DFT results

La2MgMnO6 (space group C2/m) by r2SCAN+U => average QTAIM charge of La 2.15 e, average QTAIM charge of Mg 1.75 e, average QTAIM charge of Mn 2.00 e, average QTAIM charge of O -1.34 e
Sr3In2Ge4 (space group C2/m), on the lattice of Ba3In2Ge4 by r2SCAN meta-GGA => mean nearest-neighbor separation 2.911 Å, average first-shell bond length around the Sr site 3.488 Å
Ti3Cu4 (space group I4/mmm), -2.4% biaxial strain in the (001) plane by GGA-PBEsol (remark: doubtful) => mean biaxial stress (tension positive) -4.994 GPa
C16H17NO4 (space group P21) by r2SCAN+rVV10 => average volume per atom 9.0 Å^3/atom
Ca2Ir3Ga (space group R-3m) by r2SCAN meta-GGA => bandwidth of hyperbolic dispersion 0.00 eV, average interband ε₂ between 800 and 2500 nm 48
C22H16CoN14S2 (space group P-1) by r2SCAN+rVV10 => stiffness matrix element C45 -0.7 GPa, stiffness matrix element C46 -3.7 GPa, stiffness matrix element C56 -1.4 GPa
CaPd3O4 (space group Pm-3n) by r2SCAN meta-GGA => formation enthalpy -1.35 eV per atom
a-Te0.59Si0.22Ge0.19 by r2SCAN+rVV10 (remark: a learned potential made the glass) => material density 4.731 g/cc, Young's modulus 21.695 GPa, ⟨CN⟩ 2.820, mean bond distance 2.590 Å, energy of formation from the elements 0.038 eV per atom
3R-molybdenum diselenide by r2SCAN+rVV10 => α_V/3 at 100 K 5.6 ppm/K, α_V/3 at 200 K 7.5 ppm/K, α_V/3 at room temperature 8.0 ppm/K, α_V/3 at 400 K 8.3 ppm/K, α_V/3 at 500 K 8.4 ppm/K, α_V/3 at 700 K 8.5 ppm/K [lab value: MoSe2 (P63/mmc): linear thermal expansion coefficient 7.2 10⁻⁶/K (in the basal plane, 293 to 1073 K, X-ray diffraction)]
InAlTe3 (space group Cc), antisite Te on the In sublattice by DD-RSH-CAM (remark: further charges may be stable) => double donor level (2+/+) above E_v 0.32 eV, double donor level (2+/+) below E_c 1.50 eV, donor level (+/0) above E_v 0.39 eV, donor level (+/0) below E_c 1.44 eV, acceptor level (0/-) above E_v 0.59 eV, acceptor level (0/-) below E_c 1.24 eV
Nd5Mg2 (space group C2/c) by r2SCAN+rVV10 => average volume per atom 31.4 Å^3/atom
Ca3BiAs (space group Pmmn) by HSE06 + SOC => intrinsic Seebeck coefficient at 600 K -200 μV K⁻¹, intrinsic Seebeck coefficient at 900 K -203 μV K⁻¹
Cu2MoS4 (space group P-42m) by r2SCAN + SOC => energy separation of the spin-split valence bands 0.00 meV, conduction-band spin splitting 0.00 meV, spin-splitting strength α in the conduction band 0.10 eV Å
In2Se5 (space group I4/m), (110) face, top layer half a plane of Se, then Se and In2Se2 by r2SCAN+rVV10 => γ_surf 0.31 J m⁻²
ordered Mg0.5Hg0.5SnP2 (space group I-4), C substitutional on P by r2SCAN+rVV10 with HSE06 band edges => acceptor level (0/-) above E_v 0.03 eV, acceptor level (0/-) below E_c 1.32 eV
BeThN2 (space group Cmcm) by HSE06 hybrid DFT => computed smallest direct gap 1.05 eV, computed band-gap energy (incl. SOC) 0.54 eV, computed minimum direct band gap with spin-orbit coupling 1.03 eV
Tl(H2)(SH) (space group Pmc2_1) by r2SCAN shifted to the HSE06 gap + SOC => static refractive index n(0) 2.14, clamped-ion dielectric permittivity ε(∞) 4.58, optical constant n at 589 nm 2.33, birefringence in the long-wavelength limit 0.222, optical anisotropy Δn (589 nm) 0.324, threshold energy for direct absorption of 1 per micrometer 2.71 eV
ordered ZnIn0.5Ga2.5 (space group Immm) by r2SCAN meta-GGA => 4s-projected electron count per Ga site in the occupied bands 1.3, occupied Ga 4s band center relative to the Fermi level -5.90 eV, 4p-projected electron count per Ga site in the occupied bands 2.2, occupied Ga 4p band center relative to the Fermi level -4.18 eV
CuSbS (space group Pmn2_1) by r2SCAN meta-GGA => modulus of the antimony nuclear quadrupole coupling e²Qq/h 254 MHz, highest zero-field quadrupole resonance frequency of the Sb nuclei 74.0 MHz, electric field gradient V_zz at S 8.01 ×10²¹ V/m², asymmetry parameter of the electric field gradient at S 0.37, modulus of the sulfur nuclear quadrupole coupling e²Qq/h 13.4 MHz, highest zero-field quadrupole resonance frequency of the S nuclei 6.88 MHz
TlSe-type In0.5Ga0.5Te by r2SCAN+rVV10 => formation enthalpy -0.35 eV per atom
diamond cubic Si (space group Fd-3m), Ge on Si's site next to interstitial Li by r2SCAN meta-GGA => pairing energy for Ge_Si^{0} + Li_i^{+} -> (Ge_Si–Li_i)^{+} (energy cost of separating the pair) 0.02 eV
BaCaMg2Rh (space group P4/mmm) by r2SCAN meta-GGA => electric field gradient V_zz at Ba -2.10 ×10²¹ V/m², modulus of the barium nuclear quadrupole coupling e²Qq/h 12.0 MHz, highest zero-field quadrupole resonance frequency of the Ba nuclei 5.99 MHz, electric field gradient V_zz at Ca -4.75 ×10²¹ V/m², asymmetry parameter of the electric field gradient at Ca 0.00
HfZr2FeCu2Al3 (space group Amm2), (011) face, top layer Al, then ZrFeAl, Al, Cu and Hf and, on the other side, top layer Cu, then Zr by r2SCAN meta-GGA => average surface formation energy 1.98 J m⁻², azimuthally averaged mean surface stress (tensile > 0) 1.8 N/m
Li8CoO6 (space group P63cm) by r2SCAN+U => distance to the convex hull 26 meV atom⁻¹, D_calc 2.51 g/cc